Calculated properties

Q: What does DFT (r2SCAN) give for MnFeIrSi in F-43m, No. 216?
A: The imaginary part of the interband dielectric function at 0.5 eV is 28, the imaginary part of the interband dielectric function at 0.75 eV is 48, the imaginary part of the interband dielectric function at 1 eV is 35, the imaginary part of the interband dielectric function at 1.25 eV is 27, the imaginary part of the interband dielectric function at 1.5 eV is 20 and the imaginary part of the interband dielectric function at 2 eV is 16.

Task: estimate the DFT (r2SCAN) result for Y<sub>3</sub>Au in Pnma, No. 62.
Answer: second-order elastic constant C<sub>44</sub> 13.1 GPa, second-order elastic constant C<sub>55</sub> 24.3 GPa and second-order elastic constant C<sub>66</sub> 26.0 GPa

Q: What does hybrid DFT (HSE06) give for a Zn monovacancy in ZnSiAsP in Cc, No. 9 (remark: further charges may be stable)?
A: The trap level E<sub>t</sub> − E<sub>v</sub> (-1/-2) is 0.66 eV and the trap depth E<sub>c</sub> − E<sub>t</sub> (-1/-2) is 1.15 eV.

When BeO (P63mc) is measured, the volume is 6.90 Å³/atom (diffraction).
Q: What does DFT (LDA) give for beryllium monoxide in I4/m, No. 87?
A: The cell volume per atom is 7.8 A^3/atom.